## Cs3NaPb4 (Cmcm, Z = 4, diffraction)
Measured results
volume of the conventional unit cell: 1391 Å³, or 43.46 Å³ per atom

## Mn3SnC (cubic antiperovskite, Pm-3m, 5 atoms per cell, 300 K, powder XRD)
Measured results
volume of the conventional unit cell: 63.84 Å³, or 12.77 Å³ per atom

## FeS2 (Pa-3, Z = 4, single crystal, single-crystal X-ray diffraction)
Measured results
volume of the conventional unit cell: 159.1 Å³, or 13.26 Å³ per atom

## Tm4Rh7Ge6 (U4Re7Si6 type, Im-3m, 34 atoms per cell)
Measured results
volume of the conventional unit cell: 566.8 Å³, or 16.67 Å³ per atom

## UCu4Au (AuBe5 type, F-43m, 24 atoms per cell, annealed 8 days at 727 C, X-ray diffraction)
Measured results
volume of the conventional unit cell: 354.7 Å³, or 14.78 Å³ per atom

## C12H8Br2HgN6 (P-1, Z = 1, 298 K, diffraction)
Measured results
volume of the conventional unit cell: 374.7 Å³, or 12.92 Å³ per atom

## Sb2C4O5F12 (C2/c, Z = 4, diffraction)
Measured results
volume of the conventional unit cell: 1358 Å³, or 14.76 Å³ per atom

## AsI3 (BiI3 type, rhombohedral, R-3, 24 atoms per cell, hexagonal axes)
Measured results
volume of the conventional unit cell: 956.8 Å³, or 39.87 Å³ per atom

## Gd2Ni7 (R-3m, hexagonal axes, Z = 6, diffraction)
Measured results
volume of the conventional unit cell: 770 Å³, or 14.26 Å³ per atom

## V5Ge3 (D8_8 type, P63/mcm, 16 atoms per cell, hot-pressed specimen with 38 at-% Ge, X-ray diffraction)
Measured results
volume of the conventional unit cell: 226.2 Å³, or 14.14 Å³ per atom

## Rb3CoCl5 (Cs3CoCl5 type, I4/mcm, Z = 4)
Measured results
volume of the conventional unit cell: 1102 Å³, or 30.62 Å³ per atom

## Mn2Cu3H24O12F12 (P-1, Z = 1, diffraction)
Measured results
volume of the conventional unit cell: 466.6 Å³, or 8.80 Å³ per atom

## YbGa8Cu4 (I4/mmm, Z = 2, 296 K, diffraction)
Measured results
volume of the conventional unit cell: 385.9 Å³, or 14.84 Å³ per atom

## ZnGa2S4 (I-4, Z = 2)
Measured results
volume of the conventional unit cell: 288.8 Å³, or 20.63 Å³ per atom

## AlCl3 (C2/m, Z = 4, diffraction)
Measured results
volume of the conventional unit cell: 353.4 Å³, or 22.09 Å³ per atom

## La(MnGe)2 (I4/mmm, 10 atoms per cell, single crystal, X-ray diffraction)
Measured results
volume of the conventional unit cell: 192.2 Å³, or 19.22 Å³ per atom

## ZrB2 (C32, P6/mmm, Z = 1, B-rich)
Measured results
volume of the conventional unit cell: 30.78 Å³, or 10.26 Å³ per atom

## Bi2Cs (C15, Fd-3m, 24 atoms per cell)
Measured results
volume of the conventional unit cell: 925.7 Å³, or 38.57 Å³ per atom

## NdRu4Sb12 (Im-3, 34 atoms per cell, X-ray diffraction)
Measured results
volume of the conventional unit cell: 795.1 Å³, or 23.39 Å³ per atom

## SF6 (C2/m, 42 atoms per cell, diffraction)
Measured results
volume of the conventional unit cell: 531 Å³, or 12.64 Å³ per atom

## Nd4CuTe5Cl3O15 (C2, 112 atoms per cell, 293 K, diffraction)
Measured results
volume of the conventional unit cell: 1891 Å³, or 16.89 Å³ per atom

## GdAg2 (MoSi2 type, I4/mmm, Z = 2, X-ray diffraction)
Measured results
volume of the conventional unit cell: 129.2 Å³, or 21.53 Å³ per atom

## Ca4Al6O13 (I-43m, Z = 2, diffraction)
Measured results
volume of the conventional unit cell: 695.5 Å³, or 15.12 Å³ per atom

## Pt5InP (tetragonal, P4/mmm, Z = 1)
Measured results
volume of the conventional unit cell: 107.3 Å³, or 15.33 Å³ per atom

## Y(FeP3)4 (Im-3, Z = 2, polycrystal, 295 K, powder XRD)
Measured results
volume of the conventional unit cell: 473 Å³, or 13.91 Å³ per atom

## MnSn2 (I4/mcm, 12 atoms per cell, diffraction)
Measured results
volume of the conventional unit cell: 241.5 Å³, or 20.13 Å³ per atom

## C4H2O2N3Cl (Pna21, 48 atoms per cell, 293 K, diffraction)
Measured results
volume of the conventional unit cell: 608.9 Å³, or 12.69 Å³ per atom

## RbHoS2 (R-3m, hexagonal axes, Z = 3)
Measured results
volume of the conventional unit cell: 322.4 Å³, or 26.87 Å³ per atom

## Hg3S2Cl2 (α, cubic, I213, Z = 4)
Measured results
volume of the conventional unit cell: 716.7 Å³, or 25.60 Å³ per atom

## ScAs (NaCl type, Fm-3m, 8 atoms per cell)
Measured results
volume of the conventional unit cell: 164.6 Å³, or 20.57 Å³ per atom

## UTeN (P4/nmm, Z = 2, diffraction)
Measured results
volume of the conventional unit cell: 117.6 Å³, or 19.60 Å³ per atom

## Ce2CdSe2O2 (P42/nmc, Z = 2, 293 K, diffraction)
Measured results
volume of the conventional unit cell: 301.5 Å³, or 21.54 Å³ per atom